TaPtSi (Pnma, 12 atoms per cell, powder XRD) by measurement -> conventional cell volume 179.8 Å³, or 14.99 Å³ per atom
CoSe2 (Pa-3, 12 atoms per cell, diffraction) by measurement -> conventional cell volume 201.2 Å³, or 16.76 Å³ per atom
PdSb (hP4, P63/mmc, 4 atoms per cell, X-ray diffraction) by measurement -> conventional cell volume 80.49 Å³, or 20.12 Å³ per atom
H6C3O (P212121, Z = 4, 155 K, diffraction) by measurement -> conventional cell volume 439.6 Å³, or 10.99 Å³ per atom
RbMnBr3 (P63/mmc, Z = 2, diffraction) by measurement -> conventional cell volume 314.3 Å³, or 31.43 Å³ per atom
VSiP2O9 (P4/ncc, Z = 4, diffraction) by measurement -> conventional cell volume 624.9 Å³, or 12.02 Å³ per atom
DyAuPb (MgAgAs type, F-43m, Z = 4, X-ray powder diffraction) by measurement -> conventional cell volume 304.5 Å³, or 25.38 Å³ per atom
RbZnF3 (cubic perovskite, Pm-3m, Z = 1, low-temperature phase) by measurement -> conventional cell volume 69.43 Å³, or 13.89 Å³ per atom
NaCSN (Pnma, 16 atoms per cell, diffraction) by measurement -> conventional cell volume 309.7 Å³, or 19.36 Å³ per atom
PuAl2 (MgCu2 type, Fd-3m, 24 atoms per cell) by measurement -> conventional cell volume 477.3 Å³, or 19.89 Å³ per atom
Ca2GePd3 (R-3m, hexagonal axes, 18 atoms per cell, single crystal, single-crystal X-ray diffraction) by measurement -> conventional cell volume 332.7 Å³, or 18.48 Å³ per atom
Er2Ti2O7 (Fd-3m, Z = 8) by measurement -> conventional cell volume 1026 Å³, or 11.66 Å³ per atom
Ag2NiCrF7 (Imma, Z = 4, powder) by measurement -> conventional cell volume 576.5 Å³, or 13.10 Å³ per atom
CaHg (CsCl type, Pm-3m, Z = 1) by measurement -> conventional cell volume 53.07 Å³, or 26.54 Å³ per atom
GaSb (F-43m, Z = 4, 300 K) by measurement -> conventional cell volume 227 Å³, or 28.37 Å³ per atom
KBF4 (Pnma, Z = 4, 293 K, synchrotron powder XRD) by measurement -> conventional cell volume 334.5 Å³, or 13.94 Å³ per atom
CsSbClF3 (I-42m, Z = 8, single crystal, X-ray diffraction) by measurement -> conventional cell volume 1147 Å³, or 23.90 Å³ per atom
BeNi (B2, Pm-3m, 2 atoms per cell) by measurement -> conventional cell volume 17.78 Å³, or 8.89 Å³ per atom
B (alpha, rhombohedral, R-3m, hexagonal axes, 36 atoms per cell, single crystal, 300 K, hexagonal setting, single-crystal X-ray diffraction) by measurement -> conventional cell volume 263.6 Å³, or 7.32 Å³ per atom
WOCl3 (NbOCl3 type, P42/mnm, 20 atoms per cell, tetragonal cell, X-ray powder diffraction) by measurement -> conventional cell volume 435.1 Å³, or 21.75 Å³ per atom
SmRu2 (Fd-3m, 24 atoms per cell, diffraction) by measurement -> conventional cell volume 435.5 Å³, or 18.15 Å³ per atom
SrHfF6 (P21/c, 32 atoms per cell, 293 K, diffraction) by measurement -> conventional cell volume 510 Å³, or 15.94 Å³ per atom
CsHF2 (α, I4/mcm, Z = 4, 313 K) by measurement -> conventional cell volume 295.6 Å³, or 18.47 Å³ per atom
LiSn4Ir (I4/mcm, Z = 4, diffraction) by measurement -> conventional cell volume 488.4 Å³, or 20.35 Å³ per atom